## In2Te3 (α, sphalerite, F-43m, 180 atoms per cell)
Measured results
unit cell volume: 6321 Å³, or 35.12 Å³ per atom

## GdScGe (I4/mmm, 12 atoms per cell, powder X-ray diffraction)
Measured results
unit cell volume: 281.2 Å³, or 23.43 Å³ per atom

## LaCoO3 (C2/c, Z = 4, diffraction)
Measured results
unit cell volume: 222.2 Å³, or 11.11 Å³ per atom

## Sr2FeCuSO3 (P4/nmm, Z = 2, 300 K, synchrotron powder X-ray diffraction)
Measured results
unit cell volume: 238.2 Å³, or 14.89 Å³ per atom